Computed values

Crystal & Symmetry & Case & Method & Result & measured \\
\hline
Ta2Cr(001) surface & I4/mmm & slab thickness = 19.3 Å & MACE-MPA-0 (machine-learned potential) & surface energy 2.62 J/m2 & - \\
CuHg2BS4 & I-4 & - & r2SCAN & electron density of states mass 0.12 m_e; effective density of conduction states at 300 K 1e+18 per cm³; distance to the next conduction band 1.47 eV; hole mass 0.91 m_e; hole density of states mass 1.5 m_e; effective density of valence states at 300 K 4.4e+19 per cm³ & - \\
Li4TaNb3O12 & R3 & conduction electrons & r2SCAN + spin-orbit coupling & Seebeck coefficient at 900 K (doping 1e+18 per cm³) -830 μV/K; Seebeck coefficient at 900 K (doping 1e+19 per cm³) -632 μV/K; Seebeck coefficient at 900 K (doping 1e+20 per cm³) -434 μV/K; Seebeck coefficient at 900 K (doping 1e+21 per cm³) -236 μV/K & - \\
Mg3Sb2 & C2/m & - & r2SCAN+rVV10 & hole mass (at 22° from [10−1]) 0.16 m_e; hole mass (at 5° from [101]) 1.4 m_e; hole mass (along b) 2.4 m_e & Mg3Sb2 (P-3m1): hole mass = 0.9 m_e (single crystal, in the basal plane, 20 K, ARPES band curvature along Gamma-K) \\